| Compound | Space group | System | lab value | Method | Remark | Result |
|---|---|---|---|---|---|---|
| BaCo3O6 | C2/m, #12 | (001)-oriented surface, top layer a half-occupied layer of Ba, then 3 O | - | r2SCAN+U | - | energy of occupied surface states above the valence band maximum 0.14 eV; energy separation of unfilled surface states below the conduction-band bottom 0.33 eV; azimuthally averaged tensile surface stress -0.2 N/m |
| Li3Mn3O8 | R-3m, #166 | - | - | r2SCAN | - | decomposition energy (negative if stable) 76 meV atom⁻¹; DOS at EF 0.41 per eV per atom |
| Pb2Bi2S5 | P-3m1, #164 | - | - | r2SCAN+rVV10 shifted to the HSE06 gap | - | real part of the refractive index at 589 nm with the electric field perpendicular to c 4.45; refractive index at 589 nm for light polarized along c 4.31 |
| gallium phosphide | P4_2/mnm, #136 | - | GaP (F-43m): formation enthalpy -100 kJ/mol (298 K, thermochemical tables) | PBEsol | - | heat of formation -0.3 eV per atom |
| V2NiPd8 | C2/m | - | - | r2SCAN | - | saturation magnetisation μ_0M_s 0.18 T; spin polarization at the Fermi level 35 % |
| Ca2Ir2Al | Immm, #71 | - | - | r2SCAN | - | Vzz(Ca) -3.99 ×10²¹ V/m²; quadrupole asymmetry parameter for calcium 0.47; Ca quadrupolar coupling constant CQ (absolute value) 3.94 MHz; max. NQR freq. (Ca) 0.825 MHz; Vzz(Al) 5.06 ×10²¹ V/m²; quadrupole asymmetry parameter for aluminum 0.43 |
| Cs3Na2CuAs2 | P6_3/mmc, #194 | - | - | r2SCAN+rVV10 | - | atomic volume 34 Å³ per atom |
| Ba3AlS4Br | Pnma | - | - | r2SCAN+rVV10 | - | first moment of the normalized barium partial phonon density of states 84 1/cm; first moment of the normalized aluminum partial phonon density of states 356 1/cm; first moment of the normalized sulfur partial phonon density of states 209 1/cm; first moment of the normalized bromine partial phonon density of states 95 1/cm |
| AgGaO(SO4) | C2/c, #15 | - | - | r2SCAN | - | Ag 4d electron count per atom (filled states) 9.9; silver 4d band centre (filled states only, valence band top at zero) -1.17 eV; Ga 4s electron count per atom (filled states) 0.5; gallium 4s band centre (filled states only, valence band top at zero) -7.28 eV; Ga 4p electron count per atom (filled states) 0.8; gallium 4p band centre (filled states only, valence band top at zero) -6.07 eV |
| NaCl-type yttrium bismuthide | - | p-type carriers | - | r2SCAN+SOC | The undoped crystal's own electrons and holes change the coefficient by 10 μV/K or more up to 10²¹ per cm³ at 300 K, up to 10²¹ at 600 K and up to 10²¹ at 900 K, and the second set's often at heavier doping and lower temperature too. Those values, of which some even have their sign reversed, hang on the overlap, and on giving electrons and holes the same relaxation time. r2SCAN can close a real gap. HSE06 gives these bands no gap | maximum S²σ/τ at 900 K 6e-05 ×10¹⁰ W/(m K² s) |
| P63/mmc Ta3AlC2(0001) on R-3 MgTiO3(01-12) | - | - | - | r2SCAN+rVV10 with HSE06 band edges | this method failed a lab check: a barrier's change between two metals on one substrate | n-type Schottky barrier height 0.85 eV; p-type Schottky barrier height 4.41 eV |
| MgScO(BO3) | Pnma | - | - | r2SCAN | - | rms displacement of Mg along the a axis at 298 K 0.071 Å; b-axis RMS displacement of Mg at 298 K 0.079 Å; 298 K rms displacement ⟨u_c²⟩^(1/2) of magnesium atoms 0.074 Å; rms displacement of Sc along the a axis at 298 K 0.066 Å; b-axis RMS displacement of Sc at 298 K 0.062 Å; 298 K rms displacement ⟨u_c²⟩^(1/2) of scandium atoms 0.077 Å |
| Ni2FeGaN | P4/mmm, #123 | - | - | PBEsol | without LO-TO splitting | highest Γ-point phonon frequency 628 1/cm |
| chromium niobate | C2/m, #12 | temperature: 300 K | - | r2SCAN+U | - | κ_lat 21 W/m-K; lattice thermal conductivity κl in the absence of isotopic disorder 21 W/m-K; lattice contribution to the thermal conductivity with 100 nm grains 11 W/m-K; thermal diffusivity of the lattice 8.8 mm²/s; isochoric heat capacity Cv 2.41 MJ/(m³ K); specific-heat-weighted anharmonic phonon linewidth in percent of frequency 0.96 |
| C17H14N4S | P2_1, #4 | - | - | r2SCAN+rVV10 | - | energy separation ΔE to the next valence band 0.11 eV |
| Na3SmBr6 | R-3, #148 | sodium self-interstitial | - | r2SCAN+rVV10 with HSE06 band edges | further charges may be stable | ZPL energy for hole capture by the 0 charge state 4.45 eV; relaxation energy E_rel (hole capture, initial charge 0) 0.67 eV; average vibrational quantum for hole capture by a center of charge 0 21 meV; HR factor S, lower limit (h⁺ capture, charge state 0) 31.6; classical activation energy for non-radiative capture of a hole by the defect with charge 0 5.30 eV; photoluminescence peak energy for radiative recombination of a valence-band hole with the defect in charge state 0 3.77 eV |
| C6H8MnO4S2 | P2_12_12, #18 | - | - | r2SCAN+rVV10 | - | mass-specific isochoric heat capacity at 298 K 0.876 J/(g K) |
| Sc2O2Te | I4/mmm, #139 | - | - | r2SCAN | - | bulk modulus 98 GPa |
| wurtzite gallium nitride | - | gallium–aluminum complex (Ga_i–Al_Ga) | - | HSE06 | Al_Ga–Ga_i(+3) has rearranged away from the named sites | pairing energy (> 0 is attractive) for EF at the VBM 0.54 eV; pairing energy (> 0 is attractive) for EF at midgap 0.54 eV |
| C9H18F3O3STe2 | P-1, #2 | - | - | r2SCAN+rVV10 | - | atomic volume 10 Å³ per atom |
| Ag5Zn | P-62m | - | - | r2SCAN | - | Vzz(Zn) -0.21 ×10²¹ V/m²; quadrupole asymmetry parameter for zinc 0.00; Zn quadrupolar coupling constant CQ (absolute value) 0.615 MHz; max. NQR freq. (Zn) 0.184 MHz |
| Ba2Cu2ThSe5 | C2/m, #12 | - | - | r2SCAN+rVV10 | - | bulk modulus 50 GPa |
| Gd2Ni17 | P63/mmc | - | saturation moment per atom 0.493 μB (possible nickel contamination, not corrected) | r2SCAN | - | saturation magnetisation μ_0M_s 0.25 T; spin polarization at the Fermi level 68 % |
| In3Al3P4As2 | P3m1, #156 | +1% isotropic strain within the (0001) plane | - | PBEsol | - | reciprocal of the direction-averaged inverse hole effective mass 0.229 m_0; total energy per atom referenced to zero strain 2.018 meV atom⁻¹; avg. in-plane stress (+ = tension) 1.468 GPa |